With DFT-HSE06, we obtain for Ag3F7Ge (#160) (in the unit cell of Ag3TiF7) a calculated band-gap energy of 2.70 eV.
Calculations on As3LiO8 (#12) ((001) biaxial strain, ε = +3%) with DFT-HSE06 yield a calculated band-gap energy of 2.71 eV.
With DD-r²SCANH with spin-orbit coupling, we obtain for the mercury cadmium telluride HgCd4Te5 (#82) a calculated band-gap energy of 1.15 eV. Experimentally, HgCd4Te5 (alloy, F-43m) has a band gap of 1.05 eV (300 K, optical transmission).
Calculations on GeInLi2NO3 (#31) with DFT-HSE06 yield a calculated band-gap energy of 2.77 eV.